First-principles data

MACE-MPA-0 (machine-learned potential) gives CGeSi (I$\bar{4}$m2) (-1.5% biaxial strain in the (001) plane) (remark: doubtful: it relaxed to a cell whose proportions differ from the given one's by over 8%) an atomic volume of 13.8 A^3/atom.
BLYP gives tetragonal barium yttrium tantalate a computed energy band gap of 3.59 eV. When Ba2YTaO6 (Fm-3m) is measured, the band gap is 4.6 eV (powder, diffuse reflectance).
r2SCAN+rVV10 predicts that F$_{5}$KN$_{2}$O$_{2}$S (P2$_{1}$/m) has a hole effective mass along the a axis of 8.0 m₀ and a hole effective mass along the b axis of 14 m₀.
r2SCAN predicts that freboldite (cobalt(II) selenide) has an atomic volume of 15.7 A^3/atom. Experimentally, it has a volume of 15.12 Å³/atom (diffraction).
r2SCAN+rVV10 gives S$_{8}$Ti$_{5}$ (Cm) a plasma energy of 1.59 eV, a root-mean-square Fermi velocity of 2.00 ×10⁵ m/s, a bulk resistivity × electron mean free path of 43.2 ×10⁻¹⁶ Ω m², a smallest intraband plasma frequency of 0.31 eV, a maximum plasma frequency of 2.00 eV and a ρ × λ (best axis) of 29.5 ×10⁻¹⁶ Ω m².
r2SCAN+rVV10 gives 24.2In$_{2}$O$_{3}$·48.4SnO$_{2}$·27.3ZnO glass (remark: a learned potential made the glass) a harmonic c$_{V}$ at 100 K of 0.170 J/g·K, a harmonic c$_{V}$ at 150 K of 0.248 J/g·K, a harmonic c$_{V}$ at 200 K of 0.308 J/g·K, a harmonic c$_{V}$ at 250 K of 0.352 J/g·K, a harmonic c$_{V}$ at room temperature of 0.384 J/g·K and a harmonic c$_{V}$ at 400 K of 0.424 J/g·K.
r2SCAN+rVV10 with HSE06 band edges gives cubic Y$_{2}$O$_{3}$(110) deposited on antiperovskite K$_{3}$OI(110) a valence-band offset (Y$_{2}$O$_{3}$ minus K$_{3}$OI) of -0.89 eV and a conduction-band offset (Y$_{2}$O$_{3}$ minus K$_{3}$OI) of 2.43 eV.
r2SCAN gives Al$_{3}$Ge$_{2}$PtSc$_{3}$(11$\bar{2}$0) surface (P$\bar{6}$2m) (Al termination above 2 Sc and, on the other side, 2 Al termination above PtGe$_{2}$) an averaged surface energy E$_{surf}$ of 1.29 J m⁻² and a mean tensile surface stress averaged over in-plane directions of 1.1 N/m.